First-principles data

Rh2AgCu3 (space group P4/mmm) by r2SCAN => lattice constant a 2.726 Å, lattice constant c 10.76 Å, density 10.47 g/cm³, mean distance to the nearest neighbour 2.613 Å, mean distance from Rh to its 12 nearest neighbours 2.637 Å
B1 Fe2 Ni1 (space group I-4), under uniaxial strain of +0.5% in the [001] direction by r2SCAN => lattice constant a 8.531 Å, lattice constant c 4.255 Å, density 7.774 g/cm³, mean distance to the nearest neighbour 2.129 Å, shortest distance from B to its first shell of neighbours 2.114 Å, longest distance from B to its first shell of neighbours 2.232 Å
Na3MoO4Cl (space group P4/nmm) by B3LYP => lattice constant a 7.544 Å, lattice constant c 5.389 Å; vs experiment: a = 7.494, c = 5.341 Å (296 K, diffraction)
In6 Zr1 (space group Fm-3m) by r2SCAN => lattice constant a 8.906 Å
F6 K2 Lu1 Na1 (space group I4/m) by HSE06 => lattice constant a 6.109 Å, lattice constant c 8.830 Å, density 3.932 g/cm³, mean distance to the nearest neighbour 2.271 Å, mean distance from K to its 8 nearest neighbours 2.904 Å
As1 Hf1 P1 Zr1 (space group P-6m2) by r2SCAN => lattice constant a 3.737 Å, lattice constant c 12.63 Å, density 8.168 g/cm³, mean distance to the nearest neighbour 2.624 Å
FeB (space group Cmcm), Mo substituting for Fe, 1 in 12 by r2SCAN => lattice constant a 2.956 Å, lattice constant b 7.709 Å, lattice constant c 2.942 Å, mean distance from the doped site to its 7 nearest neighbours 2.227 Å, change in volume per atom 3.828 %
MgLaNO (space group Pca21), Bi substituting for Mg, 1 in 8 by r2SCAN => lattice constant a 5.766 Å, lattice constant b 8.243 Å, lattice constant c 5.439 Å, mean distance from the doped site to its 4 nearest neighbours 2.270 Å, change in volume per atom 2.828 %
Cr1 Nb5 (space group Cmmm) by r2SCAN => lattice constant a 4.691 Å, lattice constant b 13.39 Å, lattice constant c 3.240 Å, density 8.431 g/cm³, mean distance to the nearest neighbour 2.693 Å, shortest distance between two atoms 2.644 Å
O1 Sc3 (space group P6<sub>3</sub>22), ε<sub>biax</sub> = +1.5% in the (0001) plane by r2SCAN => lattice constant a 5.734 Å, lattice constant c 5.173 Å, density 3.402 g/cm³, mean distance to the nearest neighbour 2.264 Å, shortest distance from O to its first shell of neighbours 2.264 Å, longest distance from O to its first shell of neighbours 2.264 Å
Ag1 Al4 Ba2 Mg1 (space group C2/m), under uniaxial strain of -1.6% in the [010] direction by r2SCAN => lattice constant a 12.88 Å, lattice constant b 4.465 Å, lattice constant c 8.118 Å, density 3.774 g/cm³, mean distance to the nearest neighbour 2.899 Å, mean transverse strain 0.420 %
O9 Sr3 Ti2 Zr1 (space group P-3m1), ε<sub>biax</sub> = +1.2% in the (0001) plane by r2SCAN => lattice constant a 5.698 Å, lattice constant c 6.860 Å, density 5.111 g/cm³, mean distance to the nearest neighbour 2.133 Å, shortest distance from Ti to its first shell of neighbours 1.951 Å, longest distance from Ti to its first shell of neighbours 1.984 Å